Calculated properties

intermetallic ScPt₆Al (#123) | r²SCAN | bulk elastic modulus 232 GPa
pyrite FeS₂ (#205) | r²SCAN | bulk elastic modulus 155 GPa [measured: bulk modulus 142.7 GPa (295 K, Voigt-Reuss-Hill average of measured elastic constants)]
intermetallic La₂AgGa₃ (#69) | r²SCAN | bulk elastic modulus 68 GPa
Sc2SbTe (R-3m) | r²SCAN | bulk elastic modulus 67 GPa
Sr2Ca4SnGeS8 (Cm) | r²SCAN+rVV10 | bulk elastic modulus 52 GPa
sodium lanthanum ruthenium arsenide (NaLaRu₄As₄) (#99) | r²SCAN | bulk elastic modulus 138 GPa
gold gallium antimonide (Au₂Ga₂Sb) (#194) | r²SCAN | bulk elastic modulus 88 GPa
Ba₃Cu₂K₂S₁₀Sb₂ (#12) | r²SCAN+rVV10 | bulk elastic modulus 35 GPa